| formula | space group | case | method | remark | result | experimental value |
|---|---|---|---|---|---|---|
| C20H16CoN6O10 | P-1 | - | r²SCAN+rVV10 | - | mean Co Bader volume 9.7 Å^3; mean C Bader volume 8.4 Å^3; mean O Bader volume 16.7 Å^3; mean N Bader volume 13.8 Å^3; mean H Bader volume 3.6 Å^3 | - |
| RuO(NO3)2 | Immm | - | r²SCAN+rVV10 | - | calculated direct gap E_g^dir 0.68 eV | - |
| β-lithium gallate | - | - | rev-vdW-DF2 | - | G_iso 47.1 GPa; polycrystalline Young's modulus E 120 GPa; isotropic Poisson's ratio 0.276; elastic stiffness constant C11 169 GPa; elastic stiffness constant C12 68.9 GPa; elastic stiffness constant C13 52.1 GPa | - |
| Co3Nb | P63mc | - | revTPSS | - | ΔE_f -0.11 eV atom⁻¹ | Co3Nb (phase not stated): formation enthalpy -14.1 kcal/mol (298 K) |
| CuIrCo2Zr8 | C222 | - | r²SCAN | - | electronic density of states N(E_F) with SO coupling 1.02 per eV per atom; atomization energy per atom with SOC 5.64 eV atom⁻¹ | - |
| WGe2 | Pnma | - | PBEsol | - | atomic volume 15.6 Å^3/atom | - |
| InP0.125Sb0.875/In0.6875Al0.0625Ga0.25Sb heterojunction, (001) orientation, at the in-plane lattice constant of InSb | - | - | HSE06 + spin-orbit coupling | a layer has next to no gap | CBO (In0.6875Al0.0625Ga0.25Sb relative to InP0.125Sb0.875) 0.098 eV; VBO (InP0.125Sb0.875 relative to In0.6875Al0.0625Ga0.25Sb) -0.057 eV; calculated band gap E_g of InP0.125Sb0.875 -0.039 eV; calculated band gap E_g of In0.6875Al0.0625Ga0.25Sb 0.001 eV | - |
| barium orthotellurate | I41/a | - | HSE06 | - | calculated direct gap E_g^dir 5.21 eV | - |
| Ca4Mg[B4O6(OH)6](CO3)2 | C2/m | (100) surface, ending in H over 2 O, from the bulk band edges | HSE06 | - | surface EA 0.23 eV | - |
| CrGeTe3 | R-3 | - | r²SCAN+rVV10 | - | highest magnetic moment on any atom 3.20 μB; μ_0M 0.25 T; ferromagnetic stabilization energy relative to the lowest competing magnetic order 2 meV per magnetic atom | ordered moment 3 μB (layered van der Waals crystal, ferromagnetic, single crystal, for Cr, 10 K, magnetization), saturation moment per atom 0.6 μB (layered van der Waals honeycomb, single crystal, 2 K, isothermal magnetization) |
| InAgNi4 | F-43m | - | r²SCAN | - | magnetic moment 0.27 Bohr magnetons per atom | - |
| RuMgCa2O6 | P21/c | - | HSE06 | - | calculated band-gap energy 0.78 eV | - |
| NbPuO6 | R-3 | - | r²SCAN | - | ΔE_f -2.44 eV atom⁻¹ | - |
| FeCr4 | C2/m | - | r²SCAN | - | magnetic moment 0.00 Bohr magnetons per atom | - |
| TbNaSe2 | R-3m | - | r²SCAN+rVV10 | - | avg. on-site spring constant k of Na 31 N/m; avg. on-site spring constant k of Tb 125 N/m; avg. on-site spring constant k of Se 93 N/m | - |
| Ag2PdY3 | P4/mmm | at a pressure of 0.5 GPa | LDA | - | atomic volume 21.3 Å^3/atom | - |